First-principles data

Task: estimate the hybrid DFT (HSE06) result for PtAu3In2 [C2/m] (remark: doubtful: it includes the strain energy of another functional's geometry).
Answer: ΔH_f -0.25 eV atom⁻¹

Q: What does r2SCAN+SOC give for n-type carriers in monoclinic Cu2GeS3 [Cc, monoclinic] (remark: The undoped crystal's own electrons and holes change the coefficient by 10 μV/K or more up to 10¹⁸ per cm³ at 600 K and up to 10¹⁹ at 900 K, and the second set's often at heavier doping and lower temperature too. Those values hang on the gap, and on giving electrons and holes the same relaxation time. r2SCAN usually makes a gap too narrow. HSE06 gives these bands a gap of 1.20 eV)?
A: The thermoelectric power (TEP) at 600 K with doping of 1e+18 per cubic centimetre is -308 μV K⁻¹, the thermoelectric power (TEP) at 600 K with doping of 1e+19 per cubic centimetre is -210 μV K⁻¹, the thermoelectric power (TEP) at 600 K with doping of 1e+20 per cubic centimetre is -141 μV K⁻¹ and the thermoelectric power (TEP) at 600 K with doping of 1e+21 per cubic centimetre is -75 μV K⁻¹.

Q: What does r2SCAN+rVV10 give for cubic Pd(100) grown on tetragonal Cu2ZnGeTe4(001) (remark: this method failed a lab check: work of separation)?
A: The separation work is 2.61 J m⁻².

Task: estimate the DFT (r2SCAN) result for Ba6Mg11F34 [P-1].
Answer: Fröhlich coupling constant α for electrons 4.59, e⁻ polaron binding energy 210 meV, polaron-renormalized electron effective mass 1.7 m_e, Fröhlich α (holes) 52.9 and average longitudinal optical (LO) phonon energy 43 meV

Task: estimate the DFT (r2SCAN) result for a ScAlN2(010) slab [Pmc21, orthorhombic] (terminated by ScN over Al, from the bulk band edges).
Answer: surface ionization energy 3.87 eV

Q: What does r2SCAN+rVV10 give for Ba3MgO [Pm-3m, cubic]?
A: The ρ is 4.35 g cm⁻³.

Task: estimate the r2SCAN+rVV10 result for Pb4Po3I2 [C2/m, monoclinic].
Answer: d_NN(Pb–Po) 3.18 Å and d_NN(Pb–I) 3.28 Å

Task: estimate the DFT (r2SCAN) result for UMoC2 [Pnma, orthorhombic].
Answer: volume per atom 12.7 A^3/atom
Measurements on UMoC2 (Pnma) find a volume of 12.54 Å³/atom (diffraction).

Task: estimate the hybrid DFT (HSE06) result for Ag2PtI6 [P-31m].
Answer: calculated lowest direct bandgap 1.38 eV, bandgap calculated with spin–orbit coupling (SOC) 1.15 eV and calculated E_g^dir (with SOC) 1.37 eV

Task: estimate the DFT (r2SCAN) result for Cd substituting for In (next to 2 Sb and 2 Te) in AgIn3Sb2Te2 [P-4m2] (1 in 12).
Answer: a-axis lattice constant 4.589 Å, lattice parameter c 13.13 Å, average of the 4 shortest interatomic distances from the doping site 2.821 Å and relative change in volume per atom -0.399 %

Q: What does r2SCAN+SOC give for C6H9BrN2O6P2 [P-1, triclinic]?
A: The spin splitting of the valence band is 0.00 meV, the valence-band spin-splitting strength α_v is 0.00 eV Å, the CB spin splitting is 0.00 meV and the spin-splitting coefficient α_CB is 0.00 eV Å.

Task: estimate the DFT (r2SCAN) result for Tl2Cr2SnS6 [P-31m, trigonal].
Answer: volume per atom 23.6 A^3/atom

Task: estimate the r2SCAN+U shifted to the HSE06 gap result for Na2Ni(SeO3)2 [P-3].
Answer: ordinary refractive index at 589 nm 1.89 and refractive index n in the crystallographic c direction at λ = 589 nm 1.72

Task: estimate the DFT (r2SCAN) result for La2Pd4Zn3In [P-4m2, tetragonal].
Answer: Bader partial charge averaged over La sites 1.60 e, Bader partial charge averaged over Pd sites -0.91 e, Bader partial charge averaged over Zn sites 0.07 e and Bader partial charge averaged over In sites 0.22 e

Task: estimate the r2SCAN+SOC result for NiPd6Cu [P4/mmm].
Answer: total spin magnetisation (μ₀M_spin) 0.27 T

Q: What does DFT (PBEsol) give for Rb2TiWN4 [I-4]?
A: The ε(0) is 16.7.

Task: estimate the DFT (r2SCAN) result for CaZnGe2N4 [I-4] (at 600 K).
Answer: phonon frequency below which 50% of the heat is carried for a grain size of 100 nm 83 cm⁻¹ and phonon frequency below which 90% of the heat is carried for a grain size of 100 nm 225 cm⁻¹

Q: What does r2SCAN+U give for CeIn2GaCl6 [P21/c]?
A: The magnitude of the Ga quadrupole coupling constant is 3.94 MHz and the highest-frequency Ga NQR line is 2.03 MHz.

Q: What does DFT (r2SCAN) give for LaPdGa [Pnma, orthorhombic]?
A: The plasma frequency ω_p is 2.7 eV, the root-mean-square Fermi velocity is 0.36 ×10⁶ m/s, the N_↑(E_F) + N_↓(E_F) is 0.49 per eV per atom, the Eliashberg coupling constant λ is 0.59, the transport electron-phonon coupling constant is 0.55 and the energy below which phonons contribute 50% of the transport coupling constant λ_tr is 8.8 meV.

Q: What does r2SCAN+rVV10 give for Ti3O5(OH)2 [C2/m, monoclinic]?
A: The monolayer ionization potential is 6.33 eV, the electron affinity of the monolayer is 2.81 eV, the layer thickness z_max − z_min from atomic coordinates is 9.13 Å, the basal spacing of the crystal is 7.81 Å and the shortest interlayer contact distance d_min is 1.75 Å.

Task: estimate the EAM (force field) result for WPtAg [P4/nmm, tetragonal].
Answer: frequency of the lowest Γ-point optical mode (negative values denote imaginary frequencies) 46.31 cm⁻¹

Task: estimate the DFT (r2SCAN) result for CsCOF3 [P21/c].
Answer: bulk elastic modulus 15 GPa

Q: What does r2SCAN+rVV10 give for Rb3NiO2 [P42/mnm, tetragonal]?
A: The ΔE_hull is 0.0 meV/atom, the E_coh per atom is 3.33 eV atom⁻¹ and the ρ is 4.11 g cm⁻³.

Q: What does r2SCAN+rVV10 with HSE06 band edges give for the point defect Sb_Sn in 1T-SnSe2 [P-3m1, trigonal] (in the growth environment that most promotes this defect)?
A: The defect formation energy ΔH_D,q (q = +1, E_F = E_V) is -0.47 eV, the defect formation energy ΔH_D,q (q = 0, E_F = E_V) is 0.29 eV and the defect formation energy ΔH_D,q (q = -1, E_F = E_V) is 1.33 eV.

Task: estimate the DFT (r2SCAN) result for Ni3MoTe4 [P-43m, cubic].
Answer: rigidity modulus 20.1 GPa, Young's modulus 52.5 GPa, Poisson's coefficient ν 0.31, ρ 6.86 g cm⁻³, bulk modulus B 45.6 GPa and A_U 0.03

Task: estimate the r2SCAN+rVV10 result for BaIn3Bi3 [R-3].
Answer: calculated VBM–CBM gap 0.00 eV

Q: What does RPA@PBEsol give for NbCoPd [Imm2, orthorhombic] (remark: doubtful: it includes the strain energy of another functional's geometry)?
A: The enthalpy of mixing ΔH_mix from the Immm end members NbPd2 and NbCo2 is 58.51 meV/atom.

Q: What does CHGNet 0.3.0 (machine-learned potential) give for Cs2MoOBr5 [I4mm] (on the lattice of Cs2MoOCl5) (remark: without LO-TO splitting)?
A: The ω_max(Γ) is 864 cm⁻¹.

Q: What does DFT (r2SCAN) give for In2F3 [P-1]?
A: The 5s-projected electron count per In site in the occupied bands is 1.1, the occupied In 5s band center relative to the valence band maximum is -4.02 eV, the 5p-projected electron count per In site in the occupied bands is 0.9, the occupied In 5p band center relative to the valence band maximum is -4.07 eV, the 2p-projected electron count per F site in the occupied bands is 5.5 and the occupied F 2p band center relative to the valence band maximum is -5.39 eV.

Task: estimate the DFT (r2SCAN) result for ZnRuSbO6 [P42nm, tetragonal].
Answer: average phonon frequency of the Zn atoms 179 cm⁻¹, average phonon frequency of the Ru atoms 267 cm⁻¹, average phonon frequency of the Sb atoms 225 cm⁻¹ and average phonon frequency of the O atoms 456 cm⁻¹

Q: What does DFT (r2SCAN) give for SrAl2Si2O8 [P-3c1, trigonal] (at 600 kelvin)?
A: The a-axis phonon thermal conductivity κ_ph is 4.0 W/m·K, the lattice thermal conductivity κ_l in the b direction is 4.0 W/m·K and the phonon thermal conductivity parallel to c is 2.4 W/m·K.

Q: What does DFT (r2SCAN) give for TiAu4 [Immm, orthorhombic]?
A: The Bader partial charge averaged over Ti sites is 1.54 e and the Bader partial charge averaged over Au sites is -0.38 e.